Calculated properties

crystal & symmetry & case & method & remark & result & experimental value \\
\hline
Ge$_{3}$Si$_{3}$C$_{2}$ & R3m & - & r2SCAN+SOC & - & V/N 16.0 Å³/atom & - \\
Ag$_{2}$MgGeS$_{4}$ & I$\bar{4}$ & V$_{\mathrm{Ag}}$ defect, 2c position, (x, y, z) = (0, 0.5, 0.25), growth chemical potentials minimizing the defect's E$_{form}$ & r2SCAN with HSE06 band edges & further charges may be stable & E$_{f}$(q = +1, E$_{F}$ = E$_{VBM}$) 1.47 eV; E$_{f}$(q = -1, E$_{F}$ = E$_{VBM}$) 1.59 eV & - \\
DyNiAl & P$\bar{6}$2m & - & r2SCAN & - & volume-normalized absorption cross section of a small nanosphere in water (400–700 nm) 15 μm²/μm³; volume-normalized absorption cross section of a small nanosphere in water (700–1350 nm) 6.7 μm²/μm³ & - \\
ScTi$_{2}$Ga$_{4}$ & I4/mmm & - & r2SCAN & - & magnetization M 0.00 μ_B/atom & - \\
La2NiPd3Ga2 & P3m1 & (10-10) surface, ending in 2 Ga over LaNiPd and, on the other side, ending in LaPd2 over LaNiPd & r2SCAN & - & average surface formation energy 1.29 J/m2; mean surface stress (f$_{xx}$ + f$_{yy}$)/2 (tension positive) 1.3 N/m & - \\
PrCo₂In & Pmma & double counting: fixed, bands: pbesol, kelvin: 600 & PBEsol+DMFT at 600 K with a fixed double counting & 4f levels left out & percentage of magnetic-ion-derived states at the poorer edge of the DMFT gap E$_{g}$, reported as 0 if E$_{g}$ is zero or set by a wide band 0.00 % & - \\
Bi2MnCrO6 & P1 & (110) surface, ending in O over O, O and 2 Bi, from the bulk band edges & HSE06 & - & E$_{vac}$ − E$_{CBM}$ 3.11 eV & - \\
Fe2B2O5 & P-1 & - & HSE06 & - & computed E$_{g}$^dir 3.62 eV & band gap = 3.6 eV (absorption edge from diffuse reflectance) \\
TiIr$_{2}$Zn & P4/mmm & - & r2SCAN & elastically unstable & second-order elastic constant C$_{11}$ 261 GPa; second-order elastic constant C$_{12}$ 299 GPa; second-order elastic constant C$_{13}$ 168 GPa; second-order elastic constant C$_{33}$ 375 GPa; second-order elastic constant C$_{44}$ 120 GPa; second-order elastic constant C$_{66}$ 143 GPa & - \\
Ga$_{2}$SbP & P$\bar{4}$m2 & evaluated at temperature T = 300 K & r2SCAN+rVV10 & - & upper cut-off frequency enclosing 50% of the integrated spectral thermal conductivity κ(ω) 52 1/cm; upper cut-off frequency enclosing 90% of the integrated spectral thermal conductivity κ(ω) 88 1/cm & - \\
HgZnTe$_{2}$ & I$\bar{4}$2d & - & HSE06+SOC & - & Seebeck coefficient α at 600 K without doping -468 μV/K; Seebeck coefficient α at 900 K without doping -303 μV/K & - \\
Ge$_{9}$As$_{19}$Te$_{54}$Se$_{18}$ glass & - & - & r2SCAN with HSE06's shift & a learned potential made the glass & refractive index at a wavelength of 1550 nm 4.205 & - \\
Hf$_{2}$TiNiRh$_{2}$Al$_{3}$ & Amm2 & - & r2SCAN & - & formation energy from the elements -0.80 eV per atom & - \\
Cr$_{2}$RhIr & I4/mmm & - & r2SCAN+SOC & - & orbital contribution to the Cr magnetic moment with spins oriented along the c axis 0.005 μB; Cr orbital moment for magnetization along the a axis 0.023 μB & - \\
Cs2TlCrBr6 & Fm-3m & - & r2SCAN+U+rVV10 & - & formation energy from the elements -1.44 eV per atom & - \\
SrPd$_{3}$Al$_{2}$ & Cmcm & - & r2SCAN & - & plasma frequency 3.70 eV; √⟨v_F²⟩ 5.01 ×10⁵ m/s; bulk resistivity × electron mean free path 19.4 ×10⁻¹⁶ Ω m²; ω$_{p}$,min 2.94 eV; max. plasma freq. 4.09 eV; figure of merit ρλ along the optimal transport axis 16.6 ×10⁻¹⁶ Ω m² & - \\